Calculated properties

1. SrAl2Te4 in Cccm, point defect Sb_{Te} (site 2 of 2), 1/24 substitution: HSE06 hybrid DFT calculated largest energy gap near the Fermi level 1.013 eV, calculated HOMO-LUMO gap 0.704 eV, total spin magnetic moment of the cell 1 μ_B, maximum atom-resolved spin moment 0.326 μ_B
2. ordered In0.4Ga0.4Al0.2N in I-4m2: r²SCAN+SOC calculated largest energy gap near the Fermi level 1.228 eV, calculated HOMO-LUMO gap 1.228 eV
3. ordered Sr0.75Ca0.25HfO3 in Pm, point defect Cl_{O} (site 2 of 8), 1/24 substitution: DFT (PBEsol) calculated largest energy gap near the Fermi level 4.182 eV, calculated HOMO-LUMO gap 0.000 eV
4. ordered In0.25Ga0.75P0.25As0.75 in P1, point defect Se_{As} (next to 2 Ga and 2 In), 1/12 substitution: HSE06 hybrid DFT calculated largest energy gap near the Fermi level 1.027 eV, calculated HOMO-LUMO gap 0.000 eV
5. ZrSnSe4 in I-4: HSE06 hybrid DFT calculated largest energy gap near the Fermi level 1.772 eV, calculated HOMO-LUMO gap 1.772 eV
6. ordered W0.25Mo0.75Se1.25Te0.75 in P1: HSE06+D3(BJ) calculated largest energy gap near the Fermi level 1.162 eV, calculated HOMO-LUMO gap 1.162 eV
7. rhombohedral perovskite LaAlO3: DFT-LDA calculated largest energy gap near the Fermi level 3.791 eV, calculated HOMO-LUMO gap 3.791 eV; vs measured: band gap 5.6 eV (single crystal, optical measurement)
8. Ti3SiO8 in Pm, neutral point defect Vac_{O} (site 5 of 8), supercell size: 24 atoms: r2SCAN meta-GGA calculated largest energy gap near the Fermi level 2.359 eV, calculated HOMO-LUMO gap 0.705 eV
9. Ag3CuI4 in I-42m: GFN1-xTB (tight binding) calculated largest energy gap near the Fermi level 2.635 eV, calculated HOMO-LUMO gap 2.635 eV
10. cryolite-type Na3FeF6, neutral point defect Vac_{F} (site 1 of 3), supercell size: 40 atoms: DFT (PBEsol) calculated largest energy gap near the Fermi level 1.486 eV, calculated HOMO-LUMO gap 0.000 eV
11. GaS in R-3m: HSE06 hybrid DFT calculated largest energy gap near the Fermi level 2.417 eV, calculated HOMO-LUMO gap 2.417 eV; vs measured: GaS (3-layer polytype, R-3m): band gap 2.55 eV (film, room-temperature photoluminescence)
12. CrPS4 in C2/m, point defect Sb_{P}, 1/6 substitution: HSE06 hybrid DFT calculated largest energy gap near the Fermi level 1.986 eV, calculated HOMO-LUMO gap 1.986 eV, total spin magnetic moment of the cell 18 μ_B, maximum atom-resolved spin moment 3.019 μ_B; vs measured: undoped CrPS4 (C2/m): optical gap 1.4 eV (optical absorption edge)
13. ZrSeTe, neutral point defect Vac_{Te} in a sheet, supercell size: 48 atoms: r2SCAN meta-GGA calculated largest energy gap near the Fermi level 0.479 eV, calculated HOMO-LUMO gap 0.000 eV
14. sillimanite (Al2SiO5) in Pnma, point defect Cu_{Al} (6-fold site), 1/8 substitution: GW (G₀W₀@r²SCAN) (remark: doubtful) calculated largest energy gap near the Fermi level 3.388 eV; vs measured: undoped Al2SiO5 (Pnma): band gap 9.1 eV (single crystal, XPS valence edge plus core-level electron energy loss onset)
15. GaTaO4 in I41md, point defect W_{Ta}, 1/8 substitution: DFT (PBEsol) calculated largest energy gap near the Fermi level 1.882 eV, calculated HOMO-LUMO gap 0.041 eV; vs measured: undoped GaTaO4 (P2/c): band gap 4.61 eV (powder, diffuse reflectance)
16. PbGeTeO6 in P312, point defect S_{Te}, 1/6 substitution: AM05 calculated largest energy gap near the Fermi level 2.261 eV, calculated HOMO-LUMO gap 2.261 eV
17. LuHCl, point defect C_{H} in a sheet, 1/8 substitution: HSE12 calculated largest energy gap near the Fermi level 1.252 eV, total spin magnetic moment of the cell 1 μ_B, maximum atom-resolved spin moment 0.139 μ_B
18. CdSe in Fm-3m: TASK calculated largest energy gap near the Fermi level 0.541 eV, calculated HOMO-LUMO gap 0.541 eV; vs measured: CdSe (phase not stated): band gap 1.74 eV (direct, approximate)
19. MgAg2GeSe4 in I-4, Na substituting for Ag (site 2 of 2), 1 in 8: DFT (PBEsol) calculated largest energy gap near the Fermi level 0.548 eV, calculated HOMO-LUMO gap 0.548 eV
20. ordered Sn0.5Si1.5GeC in C2, neutral point defect Vac_{Ge}, supercell size: 32 atoms: TPSSh calculated largest energy gap near the Fermi level 0.365 eV, calculated HOMO-LUMO gap 0.365 eV
21. Ga6As5Sb in P3m1: HSE06 hybrid DFT calculated largest energy gap near the Fermi level 0.403 eV, calculated HOMO-LUMO gap 0.403 eV
22. cubic SrTiO3 in Pm-3m, point defect Pd_{Ti}, 1/8 substitution: mBJ calculated largest energy gap near the Fermi level 1.768 eV, calculated HOMO-LUMO gap 1.768 eV; vs measured: undoped SrTiO3 (Pm-3m): band gap 3.2 eV (298 K)
23. Y3O4Cl in Cmcm, neutral point defect Vac_{O} (site 1 of 3), supercell size: 32 atoms: mBEEF calculated largest energy gap near the Fermi level 3.264 eV, calculated HOMO-LUMO gap 1.497 eV
24. β-Y2Si2O7: MN15 calculated largest energy gap near the Fermi level 7.939 eV, calculated HOMO-LUMO gap 7.939 eV